Computed values

At the r²SCAN+rVV10 level, Sr2Pd2Sb (space group C2/c) shows a minimum Pd–Sb interatomic distance of 2.75 angstrom and a minimum Sr–Pd interatomic distance of 3.12 angstrom.
According to DFT (r2SCAN), Fe4HfTi (space group P-3m1) has a distance between nearest iron atoms of 2.43 angstrom, a minimum Ti–Fe interatomic distance of 2.78 angstrom and a minimum Hf–Fe interatomic distance of 2.88 angstrom.
At the hybrid DFT (HSE06) level, AlMo2Ni (space group Cmmm) shows a theoretical energy gap of 0.00 eV.
At the DFT (r2SCAN) level, Ba3Au3Ga2 (space group Cmcm) shows a Vzz(Ga) of 3.41 ×10²¹ V/m², an electric field gradient asymmetry η at the gallium nucleus of 0.53, an absolute value of the nuclear quadrupole coupling constant of gallium of 14.1 MHz and a highest ν_NQR(Ga) of 7.37 MHz.
At the DFT (r2SCAN) level, Hf2C (space group P-3m1) shows an interband part of Im ε(ω) at a photon energy of 0.5 eV of 25, an interband part of Im ε(ω) at a photon energy of 0.75 eV of 28, an interband part of Im ε(ω) at a photon energy of 1 eV of 25, an interband part of Im ε(ω) at a photon energy of 1.25 eV of 16, an interband part of Im ε(ω) at a photon energy of 1.5 eV of 9.9 and an interband part of Im ε(ω) at a photon energy of 2 eV of 12.
At the GFN1-xTB (tight binding) level, Al2As3Ga2Sb (space group P3m1) shows an elastic stiffness coefficient c44 of 20.03 GPa, a Poisson's ratio from the Hill-averaged bulk and shear moduli of 0.315, a HV (empirical estimate) of 3.830 GPa, an isotropic aggregate VP of 4.481 km s⁻¹, a polycrystalline transverse sound velocity of 2.330 km s⁻¹ and a θD from elastic constants of 269.2 K.
According to DFT (r2SCAN), a neutral C-on-N antisite in Sc4CN (space group P2/m) (24-atom cell) has a density of states N(E) averaged over approximately EF ± 0.4 eV of 0.674 states/eV per atom.
At the LAK level, Cl2Sn (space group C2/m) ((100) biaxial strain, ε = +2.4%) shows a theoretical lowest direct band-gap energy E_dir of 2.966 eV. Experimentally, unstrained Cl2Sn (Pnma) has a band gap of 3.9 eV (300 K, diffuse reflectance).
According to mBEEF, AgCaInSi2 (space group I-4m2) has a formation energy from the elements of -0.14 eV/atom.
At the r²SCAN+rVV10 level, Fm-3m Pd (110) on Cmce BaSiN2 (010) shows a shortest film–substrate distance of 2.24 angstrom and an interface dipole of 3.62 eV.
According to DFT (r2SCAN), Cs3Re2OF10 (space group I4/mmm) has a minimum Re–O interatomic distance of 1.83 angstrom, a minimum Re–F interatomic distance of 1.95 angstrom and a minimum Cs–F interatomic distance of 3.16 angstrom.
At the r²SCAN+rVV10 level, GeSb (space group C2/m) (temp. 600 K) shows a lattice thermal conductivity κL in the a direction of 1.7 W/mK, a LTC along the b-axis of 5.9 W/mK and a c-axis lattice thermal conductivity of 2.1 W/mK.
According to DFT (r2SCAN), AuCu3-type LaPd3 has a spectral reflectance R(λ) at 450 nm of 50 %, a spectral reflectance R(λ) at 550 nm of 52 %, a spectral reflectance R(λ) at 633 nm of 49 % and a spectral reflectance R(λ) at 650 nm of 48 %.
At the DFT (r2SCAN) level, InSc5 (space group Cm) shows an electron occupation of the 3d subshell per scandium atom of 1.8, a scandium 3d band centre (filled states only, Fermi level at zero) of -0.87 eV, an electron occupation of the 5s subshell per indium atom of 1.3, an indium 5s band centre (filled states only, Fermi level at zero) of -5.65 eV, an electron occupation of the 5p subshell per indium atom of 2.7 and an indium 5p band centre (filled states only, Fermi level at zero) of -2.06 eV.
At the HSE12 level, A15 GeV3 (space group Pm-3n) (under +2.25% shear between [001] and [110]) shows a density of states N(E) averaged over approximately EF ± 0.2 eV of 0.688 states/eV per atom, a strain energy per atom of 0.478 meV per atom and a shearing stress of 0.986 GPa.
At the DFT (r2SCAN) level, Au4Ba3Ga4 (space group Immm) shows an interband part of Im ε(ω) at a photon energy of 0.5 eV of 65, an interband part of Im ε(ω) at a photon energy of 0.75 eV of 52, an interband part of Im ε(ω) at a photon energy of 1 eV of 35, an interband part of Im ε(ω) at a photon energy of 1.25 eV of 30, an interband part of Im ε(ω) at a photon energy of 1.5 eV of 22 and an interband part of Im ε(ω) at a photon energy of 2 eV of 12.
According to r²SCAN+rVV10, amorphous (Ta2O5)0.509(Ga2O3)0.277(HfO2)0.214 (remark: a learned potential made the glass; this method failed its lab check; its conductivities tend to be low) has an Allen–Feldman κ at 100 K of 0.357 W/mK, an Allen–Feldman κ at 150 K of 0.479 W/mK, an Allen–Feldman κ at 200 K of 0.568 W/mK, an Allen–Feldman κ at 250 K of 0.635 W/mK, an Allen–Feldman κ at 400 K of 0.750 W/mK and an Allen–Feldman κ at 500 K of 0.788 W/mK.
At the r²SCAN+rVV10 with HSE06 band edges level, 1L-Bi2Te2Se/1L-In2Se3-oct (remark: this method failed a lab check: barrier for holes) shows a valence band offset of the bottom layer with respect to the top layer of -1.054 eV.
At the r²SCAN + spin-orbit coupling level, K2S5 (space group P212121) shows a S (undoped, τ ∝ 1/DOS, 900 K) of -874 uV/K.
According to r²SCAN+rVV10 with HSE06 band edges, Li on Mg's site in MgZnSe2 (space group Pmn21) (remark: further charges may be stable) has a number of unpaired electrons per defect of charge 0 of 1 and a number of unpaired electrons per defect of charge -1 of 0.00.
At the r²SCAN+rVV10 level, a neutral native Mg interstitial (Mg(i)) in MgPb3S5Sn (space group Cm) (vs. pure elements, 30 atoms/cell) shows a formation energy of 0.18 eV.
At the hybrid DFT (HSE06) level, Cs6BrF5 (space group C2/m) shows a theoretical min. direct gap of 6.26 eV and a bandgap calculated with spin–orbit coupling (SOC) of 6.18 eV.
According to DFT (PBEsol), Al4BGaP6 (space group Cm) has a formation energy from the elements of -0.41 eV/atom.
According to r²SCANh, AgF8O40Ti8Tl7W8 (space group Cm) has a formation energy from the elements of -2.54 eV/atom.